monticellite (CaMgSiO4) (Pnma): theory against experiment

### Formation energy
| source | value | notes |
|---|---|---|
| expt. | -2251 kJ/mol, or -3.3329 eV/atom | formation enthalpy, monticellite, 298 K |
| r²SCAN | -3.217 eV/atom | calculated |
| RPBE | -2.796 eV/atom | calculated |
| BLYP | -3.097 eV/atom | calculated |
| PBE0 | -3.083 eV/atom | calculated |
| r2SCAN+rVV10 | -3.262 eV/atom | calculated |
| PBEsol | -3.031 eV/atom | calculated |
| LDA | -3.304 eV/atom | calculated |
| vdW-DF3-opt2 | -3.154 eV/atom | calculated |
| optB86b-vdW | -3.134 eV/atom | calculated |
| LAK | -3.216 eV/atom | calculated |
| HSE06 | -3.07 eV/atom | calculated |
| r2SCAN+D4 | -3.255 eV/atom | calculated |
| revPBE+D3 | -2.978 eV/atom | calculated |
| PBE | -2.953 eV/atom | calculated |

### Bulk modulus
| source | value | notes |
|---|---|---|
| expt. | 113 GPa | monticellite, single crystal, pressure derivative assumed 4, static compression XRD |
| expt. | 113.4 GPa | monticellite, 298 K |
| r2SCAN, Reuss's bound at 300 K | 104 GPa | calculated |
| PBE+D3 | 106 GPa | calculated |
| HSE06 | 108 GPa | calculated |
| revPBE | 91.5 GPa | calculated |
| LDA | 118 GPa | calculated |
| r2SCAN0 | 116 GPa | calculated |
| RPBE | 89.7 GPa | calculated |
| r²SCAN | 111 GPa | calculated |
| vdW-DF2 | 98.9 GPa | calculated |
| PBEsol | 107 GPa | calculated |
| PBE0 | 108 GPa | calculated |
| vdW-DF3-opt2 | 107 GPa | calculated |
| PET-OMat, Reuss's bound at 300 K, on a structure that the potential relaxed and DFT didn't | 91.9 GPa | calculated |
| PET-OMAD, Reuss's bound at 300 K, on a structure that the potential relaxed and DFT didn't | 98.3 GPa | calculated |

### Transverse speed of sound
| source | value | notes |
|---|---|---|
| expt. | 3.96 km/s | monticellite |
| r²SCAN | 4.39 km/s | calculated |

### Longitudinal speed of sound
| source | value | notes |
|---|---|---|
| expt. | 7.26 km/s | monticellite |
| r²SCAN | 7.87 km/s | calculated |

### Debye temperature
| source | value | notes |
|---|---|---|
| expt. | 570 K | 298 K, from elastic constants |
| r²SCAN | 634 K | calculated |

### Thermal expansion at 300 K
| source | value | notes |
|---|---|---|
| expt. | 10.8 10⁻⁶/K | monticellite |
| expt. | 12.8 10⁻⁶/K | monticellite, 273 to 1473 K |
| a learned potential, quasi-harmonic to first order, on a structure that the potential relaxed and DFT didn't | 9 10⁻⁶/K | calculated |
| r²SCAN | 9.5 10⁻⁶/K | calculated |
| r2SCAN, quasi-harmonic to first order | 9.2 10⁻⁶/K | calculated |

### Volume
| source | value | notes |
|---|---|---|
| expt. | 12.20 Å³/atom | diffraction |
| LAK | 12.2 Å³/atom | calculated |
| HSE06 | 12.19 Å³/atom | calculated |
| BLYP | 12.78 Å³/atom | calculated |
| LDA | 11.66 Å³/atom | calculated |
| optB88-vdW | 12.27 Å³/atom | calculated |
| r2SCAN+D3 | 11.99 Å³/atom | calculated |
| PBE | 12.52 Å³/atom | calculated |
| BEEF-vdW | 12.63 Å³/atom | calculated |
| PBEsol | 12.11 Å³/atom | calculated |
| HSEsol | 11.9 Å³/atom | calculated |
| optB86b-vdW | 12.22 Å³/atom | calculated |
| SCAN | 12.02 Å³/atom | calculated |
| r2SCAN+D4 | 12.04 Å³/atom | calculated |
| B3LYP | 12.42 Å³/atom | calculated |

### Density
| source | value | notes |
|---|---|---|
| expt. | 3.116 g/cm³ | monticellite (olivine), single crystal, 298 K |
| expt. | 3.03 g/cm³ | olivine |
| HSE06 | 3.05 g/cm³ | calculated |
| PBE0 | 3.05 g/cm³ | calculated |
| r²SCAN | 3.06 g/cm³ | calculated |
| r2SCAN0 | 3.1 g/cm³ | calculated |
| r2SCAN+rVV10 | 3.09 g/cm³ | calculated |

### Shear modulus
| source | value | notes |
|---|---|---|
| expt. | 55.2 GPa | monticellite (olivine), single crystal, 298 K, isotropic average |
| PBE+D3 | 56 GPa | calculated |
| r²SCAN | 59 GPa | calculated |
| vdW-DF-cx | 55.8 GPa | calculated |
| r2SCANh | 60.3 GPa | calculated |
| MS2 | 57.9 GPa | calculated |
| PBE0 | 58.9 GPa | calculated |
| r2SCAN0 | 62.1 GPa | calculated |
| revPBE | 51.2 GPa | calculated |
| revTPSS | 55.8 GPa | calculated |
| HSE06 | 58.8 GPa | calculated |
| PBEsol | 56.1 GPa | calculated |
| LDA | 60 GPa | calculated |
| PBE | 53.8 GPa | calculated |
| SCAN | 60.8 GPa | calculated |

### Heat capacity at 300 K
| source | value | notes |
|---|---|---|
| expt. | 29.4 cal/(mol K) | heat capacity, 298 K |
| a learned potential, quasi-harmonic to first order, at constant pressure, on a structure that the potential relaxed and DFT didn't | 121.8 J/(K mol CaMgSiO4) | calculated |
| r2SCAN, quasi-harmonic to first order, at constant pressure, with the electrons' part, if any | 123.2 J/(K mol CaMgSiO4) | calculated |